First-principles data

When Ag1 Co1 Sc2 [P4/mmm, no. 123] (at a pressure of 3 GPa) is calculated with PBEsol+DMFT, the γ is 11.196 mJ/(mol K²). We ran r2SCAN meta-GGA on O5 Si1 Sn1 Sr1 [C2/c, no. 15] and found that its S_vib at 50 K is 12.0 J/(mol K), its S_vib at 100 K is 38.4 J/(mol K), its S_vib at 200 K is 97.6 J/(mol K), its S_vib at 298 K is 148.0 J/(mol K), its S_vib at 600 K is 261.6 J/(mol K) and its S_vib at 1000 K is 357.6 J/(mol K). When a film with its surfaces parallel to the (111) planes of Rh1 Sr2 (thickness ~8 Å, La replacing the outermost Sr atoms) is calculated with PBEsol+DMFT, the γ is 8.970 mJ/(mol K²). We ran PBEsol+DMFT on Hf2 Pd1 Si2 [C2/m, no. 12] and found that its γ is 4.900 mJ/(mol K²). We ran PBEsol+DMFT on Br6 Na1 Rh1 [R-3, no. 148] and found that its γ is 17.528 mJ/(mol K²). We ran r2SCAN meta-GGA on As2 U1 [Pnma, no. 62] and found that its hull distance is 40 meV/atom, its cohesive energy per atom is 4.58 eV per atom, its DOS at E_F is 0.36 per eV per atom, its unrenormalized Sommerfeld coefficient γ_0 is 2.55 mJ/(mol K²), its calculated density is 9.69 g cm⁻³ and its ΔE_f with SOC is -0.861 eV per atom. As measured, As2 U1 (P4/nmm) has a Sommerfeld coefficient of 11.7 mJ/(mol K²) (at low temperatures, from the heat capacity, on a single crystal) and a formation enthalpy of -251 kJ/mol, or -0.8671 eV/atom (298 K). We ran PBEsol+DMFT on NbAgSi2 [P4/nmm] and found that its γ is 2.496 mJ/(mol K²). When Mg3 Pd2 Ti1 [Fd-3m, no. 227] is calculated with r2SCAN meta-GGA, the hull distance is 12 meV/atom, the cohesive energy per atom is 3.50 eV per atom, the DOS at E_F is 0.54 per eV per atom, the unrenormalized Sommerfeld coefficient γ_0 is 7.62 mJ/(mol K²) and the calculated density is 5.15 g cm⁻³.